DFT results

Calculations on ZnP2 in Pna21 (at 300 K) with DFT-r2SCAN yield a lattice contribution to the thermal conductivity parallel to a of 20 W/(m K), a b-axis lattice thermal conductivity of 20 W/(m K) and a κ$_{ph}$ ∥ c of 22 W/(m K). In the lab, ZnP2 (P41212) shows a thermal conductivity of 14 W/(m K) (single crystal, 300 K).